compound & space group & system & functional & paramagnetic DMFT band gap [eV] & largest long-lived local moment of the paramagnet along a single axis from dynamical mean-field theory [Bohr magnetons] & largest instantaneous local magnetic moment along one axis from DMFT [Bohr magnetons] & measured \\
\hline
rhombohedral CrB$_{2}$ & R$\bar{3}$m & double counting: fixed, bands: r2scan, kelvin: 600 & r²SCAN+DMFT at 600 K with a fixed double counting, paramagnetic & 0.0 & 1.00 & 2.11 & CrB2 (P6/mmm): band gap 0 eV (a metal, no gap) \\